First-principles data

compound & symmetry & case & method & result & experimental value \\
\hline
marcasite ferrous disulfide & Pnnm & (100)-oriented surface, S-terminated, with Fe beneath & r²SCAN & work function φ 5.7 eV & - \\
Cr1 S4 Te1 & P2/m & T = 300 K & r²SCAN+rVV10 & median speed of the phonons responsible for heat conduction along the hardest heat-flow direction 1.5 km/s; median heat-carrier lifetime in the least thermally conductive direction 66 ps & - \\
TiCo5Ga2 & I4/mmm & - & r²SCAN & site-projected magnetic moment of Ti -0.28 Bohr magnetons; site-projected magnetic moment of Ga -0.03 Bohr magnetons & - \\
orthorhombic perovskite yttrium indate & - & under an applied pressure of 3 GPa & r²SCAN & calculated energy band gap 3.6 eV & YInO3 (P63cm) at ambient pressure: band gap 3.8 eV (powder, diffuse reflectance edge) \\
Hf1 Na1 O5 P1 & C2/c & - & r²SCAN & electron density-of-states effective mass 1.2 m_0; N$_{c}$ at 300 K 3.3e+19 per cm³; energy separation to the next conduction band 0.25 eV; m$_{h}$* 0.93 m_0; hole density-of-states effective mass 9.0 m_0; effective valence band density of states (300 K) 6.8e+20 per cm³ & - \\
Ba3 O9 Rh2 Zr1 & P6$_{3}$/mmc & - & r²SCAN & magnetization 0.11 T; spin polarisation at the Fermi level -100 % & - \\
S1 Ta2 & Pbcm & - & r²SCAN & root-mean-square Fermi speed ⟨v_F²⟩^(1/2) 2.34 10⁵ m/s; ω$_{p}$ (E ∥ a) 1.51 eV; ω$_{p}$,b 1.94 eV; ω$_{p}$ (E ∥ c) 1.32 eV & - \\
C$_{6}$H$_{15}$NO$_{4}$ & P-3 & - & r²SCAN+rVV10 & ab-plane hole mass 9.7 m_0; hole effective mass along c 7.3 m_0 & - \\